Computed values

Crystal & Space group & Case & Method & Remark & Result & lab value \\
\hline
HfZrCu$_{3}$ & Cmcm & (001) surface plane, 8.4 Å thin film & PBEsol & - & work function φ 4.14 eV & - \\
Sr2Ni(PO4)2 & P21/c & - & r²SCAN+U and HSE06 & - & frequency of the strongest IR mode 1023 1/cm; infrared intensity I$_{IR}$ of the strongest IR-active phonon 730 km/mol; sum of infrared (IR) band intensities 7467 km/mol; highest LO frequency of the IR-active modes 1158 1/cm & - \\
Cu2ZnSnTe2Se2 & Fmm2 & at 300 K & r²SCAN+rVV10 & - & lattice thermal conductivity along the a axis within a single 100 nm grain 3.8 W/(m K); intragranular κ$_{lat}$ along the b axis (grain size 100 nm) 3.6 W/(m K); lattice thermal conductivity along the c axis within a single 100 nm grain 2.7 W/(m K) & - \\
CdCrF$_{6}$ & R$\bar{3}$ & neutral hydrogen interstitial, 32 atoms per supercell & HSE06 & doubtful & calculated max. energy gap near E$_{F}$ 1.607 eV & - \\
PtO2 & Pa-3 & +2.4% biaxial strain in the (111) plane & SCAN & - & calculated band gap 0.00 eV & PtO2 (P-3m1): band gap 1.3 eV (film, optical) \\
Y$_{4}$N$_{3}$S & R$\bar{3}$m & - & r2SCAN & - & ρλ product along the least favorable axis 63.6 ×10⁻¹⁶ Ω m² & - \\
Au$_{4}$In & C2/m & (111) surface plane, top layer Au$_{4}$In, then Au$_{4}$In & r2SCAN & - & isotropic surface stress f (tensile positive) 3.1 N/m & - \\
Sb4O5Br2 & P21/c & electrons & r²SCAN + SOC & - & S at carrier concentration 1e+18 cm⁻³ and T = 300 K -475 μV K⁻¹; S at carrier concentration 1e+19 cm⁻³ and T = 300 K -282 μV K⁻¹; S at carrier concentration 1e+20 cm⁻³ and T = 300 K -126 μV K⁻¹; S at carrier concentration 1e+21 cm⁻³ and T = 300 K -49 μV K⁻¹ & - \\